First-principles data

YRh2Zn4 (space group P42/mnm) by r²SCAN -> Y-site Vzz -5.65 ×10²¹ V/m², quadrupole asymmetry parameter for yttrium 0.46, Rh-site Vzz 8.05 ×10²¹ V/m², quadrupole asymmetry parameter for rhodium 0.96, Zn-site Vzz 5.21 ×10²¹ V/m², quadrupole asymmetry parameter for zinc 0.48
nickel chromite (space group Ima2) by r2SCAN+U -> specific heat capacity at constant volume cV (T = 298 K) 0.559 J/g·K
Ag(111) on LaOBr(001) (matlockite structure) by r2SCAN+rVV10 (remark: this method failed a lab check: a work of adhesion's change between two substrates) -> separation work 0.370 J/m^2, work of adhesion (limited to the metal's work of cohesion) 0.370 J/m^2, angle of contact 135 °
ZrTeSe4 (space group P2/m), T/K = 300 by r2SCAN+rVV10 -> cubic-to-harmonic force ratio in percent at classical thermal displacements 18, Γ_4ph as a percentage of Γ_total for heat-carrying phonons 11, percentage of κ_lat carried by phonon coherences 5
La8InAl7O24 (space group R-3), ISPIN = 1 by r2SCANh -> theoretical energy band gap 5.56 eV
CdInSbS (space group R3m) by GGA-PBEsol -> softest optical mode frequency at q = 0 (negative if unstable) 34.28 cm⁻¹
LaAuBi (space group R-3m) by r2SCAN+rVV10 -> quadrupole asymmetry parameter for lanthanum 0.00
Hg2GePo4 (space group I-4) by r2SCAN+rVV10 -> αs (opaque sample) 54 %, T_lum (film thickness 10 nm) 25 %, spectral width of the indefinite-permittivity range 0.00 eV, mean imaginary part of the interband dielectric function from 800 to 2500 nm 11
film of Nb3Se4(10-10) on KLaTe2(10-14) by r2SCAN+rVV10 -> shortest interatomic distance across the interface 2.77 Å, interface dipole 0.06 eV
HfNbSnB (space group P-3m1) by r²SCAN -> Hf 5d electron count per atom (filled states) 3.0, occupied Hf 5d band center relative to the Fermi level -2.21 eV, Nb 4d electron count per atom (filled states) 4.2, occupied Nb 4d band center relative to the Fermi level -2.54 eV, Sn 5s electron count per atom (filled states) 1.4, occupied Sn 5s band center relative to the Fermi level -7.48 eV
Pt7Cu (space group Fm-3m) by GGA-PBEsol -> volume per atom 14.6 Å³ per atom [measured: volume = 14.77 Å³/atom (diffraction)]
Hf4CoAu (space group P4/mmm) by r²SCAN -> average atomic basin volume of hafnium from Bader analysis 17.8 Å3, average atomic basin volume of cobalt from Bader analysis 18.6 Å3, average atomic basin volume of gold from Bader analysis 24.3 Å3
AlVO4 (space group Cmcm) by HSE -> E_f -2.73 eV atom⁻¹
Y3Au4Ga4 (space group Immm) by r²SCAN -> ⟨q_Bader⟩(Y) 1.79 e, ⟨q_Bader⟩(Au) -1.38 e, ⟨q_Bader⟩(Ga) 0.04 e
Pd6Ga2As (space group P-62m) by r²SCAN -> ħω_p 4.67 eV, Fermi velocity vF (rms) 6.04 ×10⁵ m/s, ρ·λ 14.4 ×10⁻¹⁶ Ω m², smallest principal plasma frequency 4.29 eV, maximum plasma frequency 5.35 eV, best-axis ρλ 11.2 ×10⁻¹⁶ Ω m²
C12H24Ca2N6NiO24 (space group P-1) by r2SCAN+U+rVV10 -> density of states effective mass for electrons 10 m0, effective density of states in the conduction band at 300 K 8.1e+20 per cm³, spacing of the two lowest conduction bands in the spin channel of the CBM 0.07 eV, separation between the spin-up and spin-down conduction band minima 0.02 eV, hole eff. mass 39 m0, valence band DOS mass 8.0 m0
LaCu3Al2 (space group Cmmm) by r²SCAN -> interband ε2 at 3 eV 12, interband ε2 at 5 eV 9.3
octalithium plumbate (space group R-3), V_Li defect, Wyckoff position 18f (0.02, 0.37, 0.88) by r2SCAN with HSE06 band edges (remark: further charges may be stable) -> (0/-) thermodynamic transition level above the valence band edge 1.15 eV, (0/-) thermodynamic transition level below the conduction band edge 2.94 eV
inverse spinel nickel ferrite (space group Imma), temperature: 300, mass of: Ni, mass: 184.0 by Boltzmann equation in r2SCAN+U, with Ni's mass set to 184 (remark: without scattering by spins) -> orientation-averaged phonon thermal conductivity at 300 K from the Boltzmann transport equation using r²SCAN+U and a modified mass for one element 20.87 W/(m K), lattice thermal conductivity along the most conductive direction at 300 K from the Boltzmann transport equation (r2SCAN+U, atomic mass of one element changed) 21.60 W/(m K), smallest principal value of the lattice thermal conductivity tensor at 300 K from the Boltzmann transport equation with r²SCAN+U and a modified mass for one element 20.06 W/(m K), max/min anisotropy of κ_lat at 300 K from the r2SCAN+U phonon BTE with mass substitution on one element 1.08, mean lattice thermal conductivity κl at 300 K with all elements monoisotopic and one assigned a different mass (Boltzmann transport, r2SCAN with a Hubbard U) 21.47 W/(m K), a-axis phonon thermal conductivity κph at T = 300 K (Boltzmann transport, r2SCAN with Hubbard U, one element's mass artificially changed) 20.94 W/(m K)
MnNiAs (space group P-62m) by r²SCAN -> As 4p electron count per atom (filled states) 4.1, occupied As 4p band center relative to the Fermi level -4.83 eV
NaLi4AuO4 (space group C2/m) by r2SCAN shifted to the HSE06 gap -> static refractive index n(0) 1.91, electronic contribution to the dielectric constant 3.64, n at 589 nm 1.97, optical birefringence (λ → ∞) 0.345, birefringence (λ = 589 nm) 0.399, reciprocal dispersive power 20
ZnGa2Se3S (space group P1) by r²SCAN -> hole effective mass at 11° from [011] 0.53 m0, hole effective mass at 10° from [110] 0.67 m0, hole effective mass at 15° from [101] 2.6 m0
LaMg2TaN4 (space group Pmn21) by r²SCAN -> na 2.397, refractive index for polarisation parallel to the b-axis 2.259, refractive index nc (E ∥ c) 2.329
CsBaSi2NH6F22 (space group P1) by r²SCAN -> volume per atom 13.9 Å³ per atom
Th2Pd (space group I4/mcm) by r2SCAN+rVV10 -> compression modulus 89 GPa
Mn2Fe3Ge (space group P4332) by r²SCAN (remark: the magnetic order is undecided) -> maximum local moment m_max 3.81 Bohr magnetons, saturation magnetisation μ_0M_s 2.16 T, spin polarization ratio at the Fermi energy (absolute value) 61 %, energy of the lowest non-ferromagnetic order relative to the ferromagnetic state 0.9 meV per magnetic atom
PbCd2Ni6Te3O18 (space group P63/m) by r2SCAN+U -> electron eff. mass (ab plane) 0.87 m0, c-axis electron effective mass 0.44 m0
gadolinium tetraboride (space group P4/mbm) by r²SCAN -> real relative permittivity (n² − k²) at 633 nm 1.7, imaginary relative permittivity (2nk) at 633 nm 9.4
Ba3RhCu (space group P21/m) by r²SCAN -> worst-axis ρ0λ 92.8 ×10⁻¹⁶ Ω m²
Ir2MnAl (space group P4/mmm) by r²SCAN -> Mn-site Vzz 0.98 ×10²¹ V/m², quadrupole asymmetry parameter for manganese 0.22, unsigned quadrupole coupling constant (QCC) of Mn 7.83 MHz, highest nuclear quadrupole resonance frequency of manganese 2.33 MHz, Al-site Vzz -0.49 ×10²¹ V/m², quadrupole asymmetry parameter for aluminum 0.09
Mn2RhO6 (space group P42/mnm) by Meep, on r2SCAN+U with the gap of HSE06 -> WGP ER (λ = 365 nm) 24.2 dB, transmission of the wire grid at 365 nm 68 %
AgCuAl2 (space group R3m) by EAM (force field) (remark: doubtful: it relaxed to a cell whose proportions differ from the given one's by over 8%) -> volume per atom 15.7 Å³ per atom